Computed values

## Ca2SeI2 (R-3m)
the RPA on the volume (on PBE's orbitals) results
V_RPA: 34.29 Å3/atom

## CaLu2O4 (calcium lutetium oxide) (R-3m)
the RPA on the volume (on PBEsol's orbitals) results
V_RPA: 13.44 Å3/atom
observed: CaLu2O4 (Pnma): volume = 13.29 Å³/atom (diffraction)

## antifluorite Li2Se
the RPA on the volume (on PBEsol's orbitals) results
V_RPA: 17.69 Å3/atom
observed: volume = 18.05 Å³/atom (diffraction)

## Fr5I3BrCl (R3m)
the RPA on the volume (on PBEsol's orbitals) results
V_RPA: 45.23 Å3/atom

## BaAu2S2 (barium gold sulfide) (I41/amd)
the RPA on the volume (on PBEsol's orbitals) results
V_RPA: 26.47 Å3/atom
observed: volume = 26.10 Å³/atom (293 K, diffraction)

## Ba2AsI (R-3m)
the RPA on the volume (on PBEsol's orbitals) results
V_RPA: 41.21 Å3/atom

## NaScTi2O6 (sodium scandium titanium oxide) (R3)
the RPA on the volume (on PBEsol's orbitals) results
V_RPA: 11.16 Å3/atom